DFT results

As measured, TaLi3O4 (C2/c) has a smallest direct gap of 4.85 eV (diffuse reflectance). At the HSE06 level, beta-TaLi3O4 (space group C2/c) shows a calculated energy band gap of 6.2 eV.